| Compound | Space group | experiment | Method | Result |
|---|---|---|---|---|
| LaVF5 | C2/c | - | r2SCAN+U | energy above hull (E_hull) 103 meV atom⁻¹; mass density 4.01 g cm⁻³ |
| monoclinic WRh2Pt2 | C2/m | - | r²SCAN | electric field gradient Vzz at W 1.59 ×10²¹ V/m²; electric field gradient Vzz at Rh -3.46 ×10²¹ V/m²; EFG asymmetry (Rh) 0.41 |
| Mn(IO3)2 | P21 | - | r²SCAN | Mn spin moment magnitude (with SOC) 4.14 μ_B |
| cubic VMnRuAl | F-43m | - | r²SCAN | B0 161 GPa |
| tetragonal HfTiNi2Cu2Al2 | P-4m2 | - | r²SCAN | Bader partial charge averaged over Hf sites 1.50 e; Bader partial charge averaged over Ti sites 1.38 e; Bader partial charge averaged over Ni sites -1.56 e; Bader partial charge averaged over Cu sites -1.13 e; Bader partial charge averaged over Al sites 1.26 e |
| orthorhombic Ca3IrN3 | Cmcm | - | r²SCAN | first moment of the normalized calcium partial phonon density of states 209 1/cm; first moment of the normalized iridium partial phonon density of states 140 1/cm; first moment of the normalized nitrogen partial phonon density of states 433 1/cm |
| orthorhombic Ba2YGaTe5 | Cmc21 | band gap = 1.08 eV (powder, diffuse reflectance) | HSE06 | calculated electronic band gap 1.08 eV |
| cubic Cr7Sn | Pm-3 | - | r²SCAN | formation energy from the elements 0.47 eV atom⁻¹ |